First-principles data

Ba2RuPdGa6 (R-3m)
functional: DFT (r2SCAN)
field gradient's asymmetry (Pd): 0.00
quadrupole coupling size (Pd): 61.3 MHz
highest NQR line (Pd): 18.4 MHz
field gradient Vzz (Ga): -10.7 ×10²¹ V/m²
field gradient's asymmetry (Ga): 0.33
quadrupole coupling size (Ga): 44.2 MHz

Pd6Sn2Sb (P-62m), 121Sb Mössbauer spectrum
functional: DFT (r2SCAN)
isomer shift against InSb (Sb): 1.41 mm/s
quadrupole coupling (Sb): -4.95 mm/s
field gradient Vzz (Sb): 11.3 ×10²¹ V/m²
field gradient's asymmetry (Sb): 0.00

amorphous Zr54Cu46 (at.%)
functional: DFT (r2SCAN)
remark: a learned potential made the glass
density: 7.296 g/cm³
formation energy: -0.038 eV/atom

monoclinic intermetallic Ni10Ga3Al3 (#6)
functional: DFT (r2SCAN)
states at the Fermi level: 0.47 per eV per atom

4H-SnS2
functional: HSE06+D3
calculated least direct gap: 2.37 eV
calculated band gap with spin-orbit coupling: 2.00 eV
density: 4.64 g/cm³
energy above competing phases: -81 meV/atom
measured: band gap = 2.22 eV (4-layer polytype, optical absorption); SnS2 (CdI2 type, P-3m1): smallest direct gap = 2.88 eV (single crystal, forbidden direct transitions, optical absorption); SnS2 (berndtite, P-3m1): density = 4.5 g/cm³ (synthetic)

rhombohedral CdAlSbTe (#160)
functional: r²SCAN+rVV10
electron density of states mass: 0.11 m_e
effective density of conduction states at 300 K: 8.6e+17 per cm³
distance to the next conduction band: 0.38 eV
hole mass: 0.42 m_e
hole density of states mass: 1.0 m_e
effective density of valence states at 300 K: 2.7e+19 per cm³

hexagonal intermetallic Y5Sc (#189)
functional: DFT (r2SCAN)
remark: metallic, and in good metals electrons carry most of the heat
bulk over shear modulus: 1.49
longitudinal sound speed: 4.43 km/s
transverse sound speed: 2.63 km/s
mean sound speed: 2.92 km/s
Debye temperature: 273 K
minimum lattice thermal conductivity: 0.53 W/(m K)

rhombohedral K2PbMnI6 (potassium lead manganese iodide) (#148)
functional: hybrid DFT (HSE06)
calculated band gap: 3.15 eV

ScRhAs (Pnma)
functional: DFT (r2SCAN)
absorption of a small sphere in water (400 to 700 nm): 12 μm²/μm³
absorption of a small sphere in water (700 to 1350 nm): 4.4 μm²/μm³

intermetallic Fe3PtNi2, thin (110)-oriented layer, ~7 Å thick, indexed on the ordered crystal's axes, outermost Fe replaced by W
functional: HISS
density of states within about 0.2 eV of the Fermi level: 0.332 states/eV per atom
spin polarisation near the Fermi level: -5.94 %
largest spin moment on one atom: 3.275 μB

beta-Ga2O3 (C2/m), Cl on O's site next to Zn on Ga's site
functional: hybrid DFT (HSE06)
transition level above valence band (+2/+1): 0.32 eV
transition level below conduction band (+2/+1): 3.87 eV
transition level above valence band (+1/0): 0.52 eV
transition level below conduction band (+1/0): 3.66 eV

rhombohedral SrY(BO3)2 (#148)
functional: DFT (r2SCAN)
colour CIELAB (L*): 20
colour CIELAB (a*): 17
colour CIELAB (b*): -6
colour CIELAB (C*): 18

rhombohedral MgCdZn2S4 (magnesium cadmium zinc sulfide) (#160), uniaxial ε_[11-20] = -3.6%, ε⊥ = 0
functional: SevenNet-l3i5 (machine-learned potential)
energy relative to the unstrained cell: 8.621 meV/atom
uniaxial stress, positive in tension: -3.502 GPa

rhombohedral Ga8PAs3Sb4 (#160), in the Al8PAs3Sb4 lattice
functional: DFT (r2SCAN)
mean distance to the nearest neighbour: 2.519 Å
mean distance from the Ga site to its 4 nearest neighbours: 2.559 Å

monoclinic HfTiSe4 (hafnium titanium selenide) (#10)
functional: r²SCAN+rVV10
exfoliation energy: 20.2 meV/Å²
exfoliation energy: 78 meV/atom
layer ionisation energy: 5.58 eV
layer electron affinity: 5.41 eV

tetragonal intermetallic Fe4CoPd2Ni (#139), (001) biaxial strain, ε = -1.2%
functional: hybrid DFT (HSE06)
density of states within about 0.2 eV of the Fermi level: 0.357 states/eV per atom
spin polarisation near the Fermi level: -43.14 %
largest spin moment on one atom: 3.243 μB